Task: estimate the r2SCAN+rVV10 result for TaK₇As₄ (space group Pmn2₁).
Answer: mean Bader basin volume (K) 23.6 Å³, mean Bader basin volume (Ta) 18.5 Å³ and mean Bader basin volume (As) 48.9 Å³

Task: estimate the r2SCAN+rVV10 result for W(110) on Al2O3(100) (β-gallia structure).
Answer: spacing 2.43 Å

Q: What does GLLB-SC give for Ag2ZnSiS4 (space group Pc) (at 3 GPa)?
A: The mean electron mass is 0.23 m_e.

Task: estimate the r2SCAN with spin–orbit coupling result for electrons in the conduction band of Sc₄SeS₅ (space group C2/m) (remark: The undoped crystal's own electrons and holes change the coefficient by 10 μV/K or more up to 10¹⁹ per cm³ at 600 K and up to 10¹⁹ at 900 K, and the second set's often at heavier doping and lower temperature too. Those values hang on the gap, and on giving electrons and holes the same relaxation time. r2SCAN usually makes a gap too narrow. HSE06 gives these bands a gap of 0.95 eV).
Answer: Seebeck coefficient at 900 K (doping 1e+18 per cm³) -153 μV/K, Seebeck coefficient at 900 K (doping 1e+19 per cm³) -207 μV/K, Seebeck coefficient at 900 K (doping 1e+20 per cm³) -185 μV/K and Seebeck coefficient at 900 K (doping 1e+21 per cm³) -36 μV/K

Task: estimate the vdW-DF-cx result for MoV₂Se₆ (space group P6₃/mmc).
Answer: density 6.33 g/cm³ and states at Fermi level 0.41 per eV per atom

Task: estimate the r²SCAN result for Mo₂PuNaO₈ (space group I4̄).
Answer: effective density of valence states at 300 K 1.5e+21 per cm³, distance to the next valence band of its spin 0.27 eV and distance to the valence top of the other spin 2.85 eV

Q: What does r2SCAN+rVV10 give for Pt₂CoTe₆ (space group C2/m)?
A: The layer thickness between outermost nuclei is 2.93 Å, the layer spacing in the crystal is 5.93 Å and the shortest contact between layers is 3.81 Å.

Q: What does r2SCAN+rVV10 give for YCs₄I₇ (space group C2/m)?
A: The mean Bader basin volume (Cs) is 40.9 Å³, the mean Bader basin volume (Y) is 15.8 Å³ and the mean Bader basin volume (I) is 55.1 Å³.

Q: What does r²SCAN give for Ga₃Rh₄YLa₂ (space group P4̄m2)?
A: The mean Bader basin volume (La) is 22.1 Å³, the mean Bader basin volume (Y) is 15.4 Å³, the mean Bader basin volume (Rh) is 23.1 Å³ and the mean Bader basin volume (Ga) is 16.6 Å³.

Task: estimate the HSE result for FeSe₂O₆ (space group P2₁/c).
Answer: calculated least direct gap 1.38 eV

Task: estimate the HSE result for Rb3ZnNi2F9 (space group P-3m1).
Answer: calculated least direct gap 6.27 eV

Q: What does r2SCAN+rVV10 give for 1T-stannic selenide (space group P3̄m1)?
A: The barrier to sliding is 2.19 meV/Å² and the barrier to sliding, at the harder gap if there are two is 2.19 meV/Å².

In experiments on Bi2O3 (P21/c), the linear thermal expansion coefficient is 11 10⁻⁶/K (powder, 295 to 1003 K, high-temperature X-ray diffraction).
Q: What does r2SCAN+rVV10 give for bismite (bismuth sesquioxide)?
A: The mean linear thermal expansion at 300 K in the full quasi-harmonic approximation by r2SCAN is 10.4 10⁻⁶/K and the share of the positive part of the expansion at 300 K that modes with a negative Grüneisen parameter cancel, by r2SCAN is 1 %.

Task: estimate the r2SCAN with HSE06 band edges result for an O vacancy (V_O) in Cu₂La₂O₂TeS (space group P4mm) (remark: further charges may be stable).
Answer: transition level above valence band (+2/+1) 0.66 eV, transition level below conduction band (+2/+1) 1.64 eV, transition level above valence band (+1/0) 1.60 eV and transition level below conduction band (+1/0) 0.70 eV

Task: estimate the r²SCAN result for Co₄CaGe₆ (space group I4̄2m).
Answer: unscreened plasma energy of free electrons 2.67 eV, least unscreened plasma energy over polarisations 1.64 eV, lowest plasmon 18.02 eV, sunlight absorbed by an opaque piece 51 %, daylight through a 10 nm film 17 % and width of hyperbolic range 0.00 eV

Task: estimate the r²SCAN result for YAu2Ga4 (space group Pnma).
Answer: energy of formation -0.51 eV/atom

Q: What does r²SCAN give for SnZrGe (space group Cmcm)?
A: The reflectance (450 nm) is 55 %, the reflectance (550 nm) is 58 %, the reflectance (633 nm) is 56 % and the reflectance (650 nm) is 55 %.

Task: estimate the r2SCAN+D4 result for SbSe₂ (space group C2/m).
Answer: energy of formation -0.24 eV/atom

Q: What does WC give for the (110) surface of AgCu9 (space group Pmmm) (8.3 Å film) (remark: doubtful)?
A: The density of states within about 0.2 eV of the Fermi level is 0.364 states/eV per atom.

Q: What does r2SCAN+rVV10 give for Zr-Y-Ti-O glass (cation ratio Zr:Y:Ti = 59:35:6) (remark: a learned potential made the glass; this method failed its lab check; its conductivities tend to be low)?
A: The Allen-Feldman thermal conductivity (100 K) is 0.497 W/(m K), the Allen-Feldman thermal conductivity (150 K) is 0.702 W/(m K), the Allen-Feldman thermal conductivity (200 K) is 0.845 W/(m K), the Allen-Feldman thermal conductivity (250 K) is 0.942 W/(m K), the Allen-Feldman thermal conductivity (400 K) is 1.09 W/(m K) and the Allen-Feldman thermal conductivity (500 K) is 1.13 W/(m K).

Q: What does r²SCAN give for NiSrGeSi₂ (space group I4mm)?
A: The resistivity times mean free path along worst axis is 23.5 ×10⁻¹⁶ Ω m².

Task: estimate the r2SCAN+U result for TiMn₂O₆ (space group P3̄1m) (at T = 300 K).
Answer: cubic forces at classical thermal displacements percent of harmonic 12, four phonon percent of heat carrying phonons scattering 5 and tunnelling percent of conductivity 2

Q: What does rev-vdW-DF2 give for zirconium tungstate (ZrW₂O₈) (space group P3̄m1)?
A: The mean electron mass is 0.81 m_e.

Q: What does perturbation theory (r2SCAN) give for BiNiLa (space group F4̄3m) (temperature: 900, bands: hse06, carriers: electrons, doping: 19)?
A: The electronic permittivity, as AMSET was given it is 20.7.